Simulation summary

At the r2SCAN level, Co2CaAsN [Cmcm] shows a mean Bader basin volume (Ca) of 11.8 Å³, a mean Bader basin volume (Co) of 12.0 Å³, a mean Bader basin volume (As) of 19.0 Å³ and a mean Bader basin volume (N) of 13.2 Å³.
At the r2SCAN level, monoclinic nickel diphosphide [C2/c] ((010) in-plane biaxial strain of +3%) shows a lattice constant a of 6.654 Å, a lattice constant b of 5.509 Å, a lattice constant c of 5.759 Å, a density of 4.347 g/cm³, a mean distance to the nearest neighbour of 2.202 Å and a shortest distance from P to its first shell of neighbours of 2.202 Å. Measurements on NiP2 (C2/c) find a = 6.374, b = 5.616, c = 5.629 Å (single crystal, 100 K, single-crystal X-ray diffraction, on the paper's own axes). Measurements on unstrained NiP2 (C2/c) find a density of 4.576 g/cm³ (x-ray).
At the HSE06 level, Ti on Ta's site in BiTaO4 [Pnna] shows a transition level above valence band (+2/+1) of 1.09 eV, a transition level below conduction band (+2/+1) of 3.36 eV, a transition level above valence band (+1/-1) of 1.10 eV and a transition level below conduction band (+1/-1) of 3.36 eV.
According to r2SCAN, Na2ZrSe3 [C2/m] has an electronic permittivity by r2SCAN of 6.51.